Ti3Co4Ag (space group C2/m) / PBEsol+DMFT / electronic heat capacity coefficient γ 20.712 mJ/(mol K²)
orthorhombic Mn2ScC2 (space group Fddd, orthorhombic) / DFT (r2SCAN) / energy above hull 84 meV/atom / cohesive energy 5.39 eV/atom / states at Fermi level 0.51 per eV per atom / unenhanced Sommerfeld coefficient 6.00 mJ/(mol K²) / density 5.52 g/cm³
melt-quenched amorphous In14.3Sn8Ga6.6W5.9O65.2 / r2SCAN+rVV10 (remark: a learned potential made the glass) / vibrational entropy at 300 K 2.51 k_B per atom / zero-point energy 67.8 meV/atom
orthorhombic VNi2P3(010) surface (space group Pmc2_1, orthorhombic), 8.6 Å film / PBEsol+DMFT / electronic heat capacity coefficient γ 29.118 mJ/(mol K²)
trigonal V4Ge2CN (space group P-3m1, trigonal) / DFT (r2SCAN) / energy above hull 37 meV/atom / cohesive energy 5.52 eV/atom / states at Fermi level 0.60 per eV per atom / unenhanced Sommerfeld coefficient 11.36 mJ/(mol K²) / density 6.59 g/cm³
Heusler ScPd2In (space group Fm-3m) / PBEsol+DMFT / electronic heat capacity coefficient γ 4.608 mJ/(mol K²)
tetragonal Pd2SmGe2 (space group I4/mmm, tetragonal) / DFT (r2SCAN) / energy above hull 0.0 meV/atom / states at Fermi level 0.47 per eV per atom / unenhanced Sommerfeld coefficient 5.55 mJ/(mol K²) / density 9.10 g/cm³
orthorhombic InPtPd2 (space group Pmmn, orthorhombic) / DFT (r2SCAN) / energy above hull 28 meV/atom / cohesive energy 4.52 eV/atom / states at Fermi level 0.39 per eV per atom / unenhanced Sommerfeld coefficient 3.64 mJ/(mol K²) / density 13.48 g/cm³ / formation energy with spin-orbit coupling -0.438 eV/atom
monoclinic Ta2FeTe6 (space group C2/m, monoclinic) / PET-OMat, harmonic, at constant volume, on a structure that the potential relaxed and DFT didn't / harmonic heat capacity at 298 K by a learned potential 217.8 J/(mol K)
tetragonal Ga2Y4O (space group I4/mmm, tetragonal) / DFT (r2SCAN) / energy above hull 69 meV/atom / cohesive energy 4.89 eV/atom / states at Fermi level 0.25 per eV per atom / unenhanced Sommerfeld coefficient 4.20 mJ/(mol K²) / density 5.26 g/cm³
orthorhombic ruthenium diboride (RuB2) / DFT (r2SCAN) / volume at 300 K 9.05 Å³/atom / density at 300 K 7.50 g/cm³ / static bulk modulus 293 GPa / bulk modulus at 0 K 285 GPa / bulk modulus at 300 K 282 GPa / heat capacity at constant pressure at 300 K 49.8 J/(mol K) [experimental value: volume 8.97 Å³/atom (diffraction), density 7.567 g/cm³ (X-ray), bulk modulus 281 GPa (X-ray diffraction under pressure)]
hexagonal Zn4ScY (space group P6/mmm, hexagonal) / DFT (r2SCAN) / energy above hull 0.0 meV/atom / cohesive energy 2.78 eV/atom / states at Fermi level 0.48 per eV per atom / unenhanced Sommerfeld coefficient 6.84 mJ/(mol K²) / density 5.90 g/cm³
cubic RuMoTi2 (space group Fm-3m, cubic) / DFT-PBEsol / lowest optical phonon at the zone centre (negative if imaginary) 175.7 cm⁻¹ / mean linear thermal expansion coefficient at 300 K 7.238 10⁻⁶/K / mean Grüneisen parameter at 300 K 1.701 / heat capacity at constant pressure at 300 K 95.76 J/(mol K) / entropy at 298.15 K 115.36 J/(mol K)
orthorhombic Cu3Sr (space group Pmmn, orthorhombic) / DFT (r2SCAN) / energy above hull 17 meV/atom / cohesive energy 3.41 eV/atom / states at Fermi level 0.36 per eV per atom / unenhanced Sommerfeld coefficient 3.36 mJ/(mol K²) / density 5.89 g/cm³
cubic Co6Y12Li (space group Im-3, cubic) / PBEsol+DMFT at 600 K with a fixed double counting / magnetic ions' share of the states at the poorer edge of the gap by DMFT, taken as 0 if there is no gap or a wide band sets it 0.00 % / electronic heat capacity coefficient by DMFT 61.0 mJ/(mol K²)
MgZrPdIn (space group F-43m) / PBEsol+DMFT / electronic heat capacity coefficient γ 3.932 mJ/(mol K²)